Q: What Néel temperature has been measured for NdNiSn (Pnma, of the Nd moments, for Nd)?
A: 3.1 K.